First-principles data

At the DFT (r2SCAN) level, PdSiSe3 in C2/m shows a bandgap (r2SCAN, SOC not included) of 1.15 eV.
According to DFT (r2SCAN), C₁₁H₁₃N₃O₉Zn in P1̄, triclinic has a bandgap (r2SCAN, SOC not included) of 3.68 eV.
At the DFT (r2SCAN) level, thallium iridium chloride (TlIrCl₆) in R3̄m, rhombohedral shows a bandgap (r2SCAN, SOC not included) of 0.91 eV.
At the DFT (r2SCAN) level, cesium beryllium uranium nitride (CsBeUN₃) in P2₁/m, monoclinic shows a bandgap (r2SCAN, SOC not included) of 1.46 eV.
According to DFT (r2SCAN), Sn₃P₄O₁₄ in P2₁/c, monoclinic has a bandgap (r2SCAN, SOC not included) of 4.06 eV.
According to DFT (r2SCAN), MoSeS in P-3m1 has a bandgap (r2SCAN, SOC not included) of 0.87 eV. Measurements on MoSeS (P3m1) find a band gap of 1.96 eV (film, 1 layer, 13 K, scanning tunnelling spectroscopy).
At the DFT (r2SCAN) level, TlBa₂O₇H₇ in C2/c, monoclinic shows a bandgap (r2SCAN, SOC not included) of 3.09 eV.
According to DFT (r2SCAN), InCl2F in Immm has a bandgap (r2SCAN, SOC not included) of 4.02 eV.
According to DFT (r2SCAN), C₁₅H₁₄ClN₅O₄ in C2/c, monoclinic has a bandgap (r2SCAN, SOC not included) of 2.78 eV.
At the DFT (r2SCAN) level, Cd₂SeO₆H₂ in C2/c, monoclinic shows a bandgap (r2SCAN, SOC not included) of 2.68 eV.
At the DFT (r2SCAN) level, RbKP3 in Fmmm shows a bandgap (r2SCAN, SOC not included) of 0.94 eV.
According to DFT (r2SCAN), AgRbPo in P6₃/mmc, hexagonal has a bandgap (r2SCAN, SOC not included) of 0.14 eV.
At the DFT (r2SCAN) level, potassium lithium lanthanum bromide (K₂LiLaBr₆) in P2₁/c, monoclinic shows a bandgap (r2SCAN, SOC not included) of 4.56 eV.
According to DFT (r2SCAN), rubidium calcium copper chloride (RbCaCuCl₄) in P2₁/m, monoclinic has a bandgap (r2SCAN, SOC not included) of 3.20 eV.
According to DFT (r2SCAN), calcium germanide (Ca₃Ge₄) in P6₃/m, hexagonal has a bandgap (r2SCAN, SOC not included) of 0.48 eV.